Formula & Symmetry & Case & Method & Remark & Result & experiment \\
\hline
BaCd2SbP & P3m1 & - & r²SCAN+rVV10 & - & principal EFG component Vzz at the Ba site -0.50 ×10²¹ V/m²; electric field gradient asymmetry η at the barium nucleus 0.00; magnitude of the Ba quadrupole coupling constant 2.85 MHz; highest-frequency Ba NQR line 1.43 MHz; principal EFG component Vzz at the Sb site 2.17 ×10²¹ V/m²; electric field gradient asymmetry η at the antimony nucleus 0.00 & - \\
tetragonal molybdenum monoboride & - & - & DFT-r2SCAN & - & enthalpy of formation -0.53 eV per atom & formation enthalpy = -103.9 kJ/mol (powder, 298 K) \\
tetragonal AlInO2 & I4mm, tetragonal & -1% strain applied along the [110] axis & r²SCAN+D4 & - & wavenumber of the lowest-lying optical phonon at the Brillouin zone centre (negative if imaginary) 207.0 1/cm; ⟨ε∞⟩ 4.475; n∞ (orientational average) 2.115 & - \\
tetragonal erbium phosphate (ErPO4) & I4_1/amd, tetragonal & Li interstitial, growth conditions most conducive to defect formation & r²SCAN with HSE06 band edges & further charges may be stable & formation energy (EF = Eg/2) 0.89 eV & - \\